Simulation summary

crystal; symmetry; system; method; result; experiment
LiSm3SiS7; P63; -; r²SCAN, of the electrons alone, at long wavelengths; "birefringence Δn 0.003; optical index n 2.547"; -
rock-salt InP; Fm-3m; -; r²SCAN; V/N 20.8 Å³/atom; InP (F-43m): volume = 25.41 Å³/atom (diffraction)
trigonal Pd₂Ga₃; P3̄m1; -; r²SCAN; V/N 16.2 Å³/atom; -
fluorite-type SnO₂; -; -; PBE; V/N 11.3 Å³/atom; SnO2 (P42/mnm): volume = 11.97 Å³/atom (diffraction)
cubic NaPd₆Pb; Fm3̄m; -; PBE; "density 10.73 g/cc; formation energy ΔEcp relative to the most competing phases 46 meV per atom; atomization energy per atom 3.45 eV/atom; total density of states (TDOS) at EF 0.98 per eV per atom"; -
AuCu3-type YIn₃; -; (001) biaxial strain, ε = +0.5%; PET-OMat-S (machine-learned potential); "energy relative to the unstrained structure 0.242 meV per atom; ⟨σ∥⟩ (tension positive) 0.291 GPa"; -
cubic ordered K₀.₇₅Na₀.₂₅F; Pm3̄m; -; PBE; theoretical electronic band gap 5.58 eV; -
rhombohedral CsLiTeO₃; R3m; -; r²SCANh; V/N 20.1 Å³/atom; -
BaAu; Fm-3m; -; r²SCAN; "density 7.54 g/cc; atomization energy per atom 3.49 eV/atom; total density of states (TDOS) at EF 0.64 per eV per atom"; -
trigonal CaCdS₂; P3m1; -; HSEsol; magnetic moment per atom 0.00 μ_B/atom; -
PtInAl; R-3m; -; PBEsol; magnetic moment per atom 0.00 μ_B/atom; -
rhombohedral Sc₂Rh₇Zn₇; R3̄m; -; r²SCAN; "density 9.35 g/cc; atomization energy per atom 4.14 eV/atom; total density of states (TDOS) at EF 0.30 per eV per atom"; -
rhombohedral AgNO₃; R3̄c; -; LDA; theoretical Eg^dir 1.502 eV; -
orthorhombic YMnPt; Imma; -; r²SCAN; magnetic moment per atom 0.00 μ_B/atom; -
Tl2MnO4; C2/m; -; r²SCAN+rVV10; "density 7.68 g/cc; formation energy ΔEcp relative to the most competing phases 87 meV per atom; atomization energy per atom 4.07 eV/atom; total density of states (TDOS) at EF 0.30 per eV per atom"; -
SrCdO2; I41/amd; -; HSE06; V/N 15.0 Å³/atom; -